Computed values

At the DFT (PBEsol) level, lead titanate (PbTiO3) (Pm-3m, #221) (fixed PbWO3 cell) (remark: without LO-TO splitting) shows a highest zone-center phonon of 439 cm-1. Measurements on unstrained PbTiO3 (tetragonal, P4mm) find a highest zone-centre phonon of 794 cm⁻¹ (single crystal, A1(LO3) mode, Raman).
According to HSE03, F6 Mo1 Rb1 (R-3, #148) (remark: without LO-TO splitting) has a highest zone-center phonon of 686 cm-1.
At the MACE-MPA-0 (machine-learned potential) level, Ag1 Al1 Ti1 (P63/mmc, #194) (fixed TiPdAl cell) (remark: without LO-TO splitting) shows a highest zone-center phonon of 324 cm-1.
At the PET-OMat-S (machine-learned potential) level, Mg2 Se7 Zn5 (R3m, #160) (remark: without LO-TO splitting) shows a highest zone-center phonon of 320 cm-1.
According to HSE06+D3(BJ), SnPtS2Se2 (C2/m) (+0.8% uniaxial strain along [001]) (remark: without LO-TO splitting) has a highest zone-center phonon of 339 cm-1.
According to r2SCAN meta-GGA, Cs3 O2 S2 Ta1 (Imm2, #44) (remark: without LO-TO splitting) has a highest zone-center phonon of 839 cm-1.
According to r2SCAN meta-GGA, SrRuTeO6 (P312) (at 20 GPa) (remark: without LO-TO splitting) has a highest zone-center phonon of 757 cm-1.
At the r2SCAN meta-GGA level, Fe1 Ga1 Rh1 Zr1 (F-43m, #216) (P = 9 GPa) (remark: without LO-TO splitting) shows a highest zone-center phonon of 252 cm-1.
At the GFN1-xTB (tight binding) level, As1 B4 N1 P2 (Pmm2, #25) (remark: doubtful: it relaxed to a cell whose proportions differ from the given one's by over 8%; without LO-TO splitting) shows a highest zone-center phonon of 1169 cm-1.
According to r2SCAN meta-GGA, BaMg(CO3)2 (R-3c) (remark: without LO-TO splitting) has a highest zone-center phonon of 1472 cm-1.
At the HISS level, Mn3 Sn1 (Pm-3m, #221) (remark: not the ground state; without LO-TO splitting) shows a highest zone-center phonon of 190 cm-1.
According to DFT (PBEsol), V3Mo3Ge2Si (P-62m) (remark: without LO-TO splitting) has a highest zone-center phonon of 485 cm-1.
According to r2SCAN meta-GGA, Ca1 Hf2 O6 Sr1 (Imm2, #44) (remark: without LO-TO splitting) has a highest zone-center phonon of 816 cm-1.
At the r2SCAN meta-GGA level, Ni4 W1 (I4/m, #87) (uniaxial strain ∥ [100]: +2%) (remark: without LO-TO splitting) shows a highest zone-center phonon of 268 cm-1.
According to r2SCAN meta-GGA, pyrite-type GeN2 (+0.5% (001) biaxial strain) (remark: without LO-TO splitting) has a highest zone-center phonon of 977 cm-1.
At the HSE06 hybrid DFT level, magnesium oxide (MgO) (Fm-3m, #225) (remark: without LO-TO splitting) shows a highest zone-center phonon of 393 cm-1. As measured, it has a highest zone-centre phonon of 396 cm⁻¹ (rocksalt, single crystal, 300 K, infrared spectroscopic ellipsometry).
According to r2SCAN meta-GGA, Ba2YAuO6 (Fm-3m) (remark: without LO-TO splitting) has a highest zone-center phonon of 728 cm-1.
At the r2SCAN+rVV10 level, Al1 Bi1 Cd1 Te1 (R3m, #160) (remark: without LO-TO splitting) shows a highest zone-center phonon of 301 cm-1.
According to r2SCAN meta-GGA, Mg2 S1 Te1 (P3m1, #156) (-3% strain along the [0001] axis, no transverse cell relaxation) (remark: without LO-TO splitting) has a highest zone-center phonon of 382 cm-1.
At the HSE06 hybrid DFT level, F6 Li1 Tl1 Zr1 (P312, #149) (remark: without LO-TO splitting) shows a highest zone-center phonon of 578 cm-1.
At the r2SCAN meta-GGA level, half-Heusler HfRhAs (F-43m) (remark: without LO-TO splitting) shows a highest zone-center phonon of 211 cm-1.
At the r2SCAN meta-GGA level, Cs1 H4 K3 (I4/mmm, #139) ((001) biaxial strain, ε_∥ = +2.4%, ε_⊥ = 0) (remark: without LO-TO splitting) shows a highest zone-center phonon of 696 cm-1.
At the MACE-MPA-0 (machine-learned potential) level, TlScF6 (R-3) (at 20 GPa) (remark: without LO-TO splitting) shows a highest zone-center phonon of 616 cm-1.
At the r2SCAN meta-GGA level, Sb1 Ta1 Ti1 (I4/mmm, #139) ([001], [110] shear strain component = +3.6%) (remark: without LO-TO splitting) shows a highest zone-center phonon of 246 cm-1.
At the HSE12s level, CaZnP (C2/m) (+3% uniaxial strain along [010], other dimensions held) (remark: without LO-TO splitting) shows a highest zone-center phonon of 282 cm-1.
At the DFT (PBEsol) level, As1 Ga5 P1 Sb3 (R3m, #160) (fixed Al5PAsSb3 cell) (remark: without LO-TO splitting) shows a highest zone-center phonon of 336 cm-1.
According to HSE06 hybrid DFT, manganese diantimonide (MnSb2) (I4/mcm, #140) (remark: without LO-TO splitting) has a highest zone-center phonon of 192 cm-1.
According to DFT-LDA, S4 Sc3 (Cmmm, #65) (remark: without LO-TO splitting) has a highest zone-center phonon of 361 cm-1.
At the DFT (PBEsol) level, Ca1 Pt2 Ti2 (I4/mmm, #139) (remark: without LO-TO splitting) shows a highest zone-center phonon of 302 cm-1.
At the PET-OMat-S (machine-learned potential) level, Rb1 Te2 Y1 (R-3m, #166) (remark: without LO-TO splitting) shows a highest zone-center phonon of 172 cm-1.
At the HSE06 hybrid DFT level, Hf1 Mg3 N6 Ti2 (C2/m, #12) (remark: without LO-TO splitting) shows a highest zone-center phonon of 717 cm-1.
According to r2SCAN meta-GGA, Cu1 Ni1 Ru1 (P4mm, #99) (remark: without LO-TO splitting) has a highest zone-center phonon of 272 cm-1.